DFT results

With DFT (r2SCAN), we obtain for orthorhombic HfNbSi in Pnma, orthorhombic a logarithmic mean energy of the phonons that couple in r2SCAN of 20.5 meV and a product of λ and the phonons' mean square energy in r2SCAN of 213 meV².
With r2SCAN+rVV10, we obtain for orthorhombic strontium metavanadate (SrV2O6) in Cmce, orthorhombic (spin-paired calculation) a density of 3.38 g/cm³ and a cohesive energy of 6.03 eV/atom.
Calculations on CuAu-type NbIr with DFT (r2SCAN) yield an elastic Debye temperature of 360.7 K.
With DD-r2SCANH with spin-orbit coupling, we obtain for monoclinic ZnBeSe2 in Cm, monoclinic an excess of the least direct gap over the band gap by DD-r2SCANH of 0.00 eV.
With r2SCAN+rVV10, we obtain for tetragonal KH4ClF4 in I4_1/a, tetragonal a formation energy of -1.8 eV/atom.
Calculations on orthorhombic Lu2OF4 in Pmma, orthorhombic with DFT (r2SCAN) yield a formation energy of -4.2 eV/atom.
Calculations on tetragonal InB2P3 in I-4m2, tetragonal with DFT (PBEsol) yield a bulk modulus of 120 GPa.
Calculations on cubic sodium orthothiosilicate (Na4SiS4) in P-43m, cubic with r2SCAN+rVV10 yield a volume of 23 Å³/atom.
Calculations on NiPdF6 in R-3 with DFT (r2SCAN) yield a density of 4.98 g/cm³, an energy above competing phases of -71 meV/atom and a cohesive energy of 3.54 eV/atom.
With DFT (r2SCAN), we obtain for hexagonal FeCoSi in P6_3/mmc, hexagonal a formation energy of -0.2 eV/atom.
As measured, MgV2O6 (C2/m) has a highest zone-centre phonon of 925 cm⁻¹ (powder, Raman). Calculations on brannerite-type magnesium metavanadate with r2SCAN+rVV10 (remark: without LO-TO splitting) yield a highest zone-center phonon frequency of 947 cm-1.
With r2SCAN+rVV10, we obtain for rhombohedral SiPCl in R3m, rhombohedral a net magnetic moment of 0.0 μB/atom.
With DFT (PBE), we obtain for cubic PtIn2 in Fm-3m, cubic a formation energy of -0.4 eV/atom.
With r2SCAN+rVV10 with independent particles and HSE06's gap, at 589 nm, we obtain for monoclinic Cs2Si2Se5 in C2/c, monoclinic a birefringence at 589 nm, if that lies below the direct gap of 0.161 and a refractive index at 589 nm, if that lies below the direct gap of 2.25.
Calculations on orthorhombic Cd(NH2)I in Pmm2, orthorhombic with r2SCAN+rVV10 yield an exfoliation energy of 29.4 meV/Å².
Calculations on the (10-11) surface of 3R-CaSi2 in R-3m with DFT (r2SCAN) yield a work function of 4.1 eV.
With DFT (PBE), we obtain for trigonal Hf2NbCN2 in P3m1, trigonal a theoretical band gap of 0.0 eV.
With PET-OMat-S (machine-learned potential), we obtain for cubic Li8SeS3 in Pm-3m, cubic a shear modulus (Hill average) of 29.80 GPa, a Young's modulus (Hill average) of 70.86 GPa, a highest zone-centre vibration of the computed cell of 489.8 cm⁻¹, an energy of mixing from Li2S and Li2Se in the Fm-3m structure of 5.291 meV/atom, a Poisson's ratio (Hill average) of 0.189 and a longitudinal speed of sound in a polycrystal of 6.250 km/s.
With DFT (r2SCAN), we obtain for monoclinic GdGaWO6 in P2_1, monoclinic a net magnetic moment of 0.0 μB/atom.
When Na2HgO2 (I4/mmm) at ambient pressure is measured, the volume is 15.49 Å³/atom (diffraction). Calculations on tetragonal Na2HgO2 in I4/mmm, tetragonal (at 5 GPa) with DFT (PBEsol) yield a volume of 14 Å³/atom.
In experiments on PdH (NaCl type, Fm-3m), the superconducting temperature is 9 K. With isotropic Eliashberg theory in PBEsol, we obtain for cubic palladium hydride (PdH) in F-43m, cubic a superconducting temperature by isotropic Eliashberg theory of 0.0 K.
Calculations on GaAlN2 in P3m1 with rSCAN yield a volume of 11 Å³/atom.
Calculations on PH2F3 in P1 with r2SCAN+D4 yield a density of 2.12 g/cm³.
Calculations on LiNiAl2 in Fm-3m with DFT (r2SCAN) yield a width of the clear window above the lowest plasmon of 0.00 eV, a width of the hyperbolic range of photon energy of 0.00 eV, a chroma C* of 21, a lightness L* of 67, a redness a* of -10 and a yellowness b* of -18.